By experiment, one obtains for HfAs2 (Pnma, 12 atoms per cell, powder X-ray diffraction) a cell volume of 222 Å³.

By experiment, one obtains for NbN (NaCl type, Fm-3m, Z = 4) a cell volume of 83.45 Å³.

By experiment, one obtains for LiH4CPO3 (P21/c, Z = 4, 85 K, diffraction) a cell volume of 398.1 Å³.

Measurements on NaAlSi (P4/nmm, 6 atoms per cell, polycrystal) yield a cell volume of 124.9 Å³.

Measurements on TiSe2 (1T, P-3m1, 3 atoms per cell) yield a cell volume of 65.35 Å³.

Measurements on FeC6O6N2H6 (P-1, 21 atoms per cell, 293 K, diffraction) yield a cell volume of 206.8 Å³.

Measurements on V2Ni3O8 (Cmce, Z = 4, diffraction) yield a cell volume of 556.5 Å³.

By experiment, one obtains for Li2Ca (P63/mmc, Z = 4, powder) a cell volume of 351.8 Å³.

Measurements on HfI3 (P63/mcm, 8 atoms per cell, powder) yield a cell volume of 297.9 Å³.

Measurements on MoBe2 (MgZn2 type (C14), P63/mmc, Z = 4) yield a cell volume of 123.7 Å³.

Measurements on Y3Ag2Al7 (R-3m, hexagonal axes, 36 atoms per cell, polycrystal, powder XRD) yield a cell volume of 698.6 Å³.

By experiment, one obtains for LaRu2 (cubic Laves phase, MgCu2 type, Fd-3m, Z = 8) a cell volume of 456.9 Å³.

Measurements on Mg2SnO4 (spinel, Fd-3m, Z = 8) yield a cell volume of 644.7 Å³.

By experiment, one obtains for Ba3Li2V2Cl4O7 (C2/m, Z = 4, 293 K, diffraction) a cell volume of 1336 Å³.

By experiment, one obtains for C4H10I3NZr (P-1, 38 atoms per cell, 223 K, diffraction) a cell volume of 574.9 Å³.

Measurements on Lu2O2Bi (ThCr2Si2 type, I4/mmm, Z = 2, polycrystal, near-ideal composition, 99.3 mol% pure, powder XRD Rietveld) yield a cell volume of 189.3 Å³.

Measurements on YIr2 (MgCu2 type (C15), Fd-3m, 24 atoms per cell) yield a cell volume of 426.2 Å³.

Measurements on Zn3Ru (I4/mmm, 16 atoms per cell, 293 K, diffraction) yield a cell volume of 220.8 Å³.

Measurements on NaScP2H2O8 (Cc, Z = 8, 293 K, diffraction) yield a cell volume of 1307 Å³.

Measurements on Be (β, bcc, Im-3m, 2 atoms per cell, high-temperature phase) yield a cell volume of 16.61 Å³.

By experiment, one obtains for Eu2Si3Pd (P6/mmm, 12 atoms per cell, diffraction) a cell volume of 261.2 Å³.

Measurements on KBrO3 (R3m, hexagonal axes, Z = 3) yield a cell volume of 255.5 Å³.

By experiment, one obtains for CsPb2Br5 (body-centered tetragonal, I4/mcm, Z = 4, 300 K) a cell volume of 1097 Å³.

By experiment, one obtains for CaVSi4H8O15 (Pnma, 116 atoms per cell, diffraction) a cell volume of 1281 Å³.